{"formula": "Cu2 O5 Zr1", "sg": "P1̄", "xc": "r²SCAN", "calculated band gap [eV]": 0.08}
{"formula": "Mg2Hg2RuO6", "sg": "C2/m", "xc": "HSE", "calculated band gap [eV]": 2.28}
{"formula": "Au4 Ni1", "sg": "I4/mmm", "xc": "HISS", "calculated band gap [eV]": 0.00}
{"formula": "As1 K2 Pb2 Sb1", "sg": "P3m1", "xc": "HISS", "calculated band gap [eV]": 0.64}
{"formula": "Pd2 Sn3", "sg": "P6₃/mmc", "case": "biaxially strained by -4.5% in the (101̄0) plane", "xc": "AM05", "calculated band gap [eV]": 0.00}
{"formula": "gamma-InSe", "sg": "R3m", "case": "at 3 GPa", "xc": "HSE06+D3(BJ)", "remark": "doubtful: the k-points may have missed a band edge, or a crossing of bands", "calculated band gap [eV]": 1.32, "lab value": "InSe (R3m) at ambient pressure: band gap = 1.35 eV (at an unstated temperature, from exciton peaks in transmission)"}
{"formula": "orthorhombic LaScO3", "sg": "Pnma", "case": "+0.8% biaxial strain in the (001) plane", "xc": "HSE", "calculated band gap [eV]": 5.87, "lab value": "unstrained LaScO3 (Pnma): band gap = 6.0 eV (onset of optical conductivity)"}
{"formula": "Mo3PtS4Te4", "sg": "R3m", "xc": "HSE", "calculated band gap [eV]": 0.00}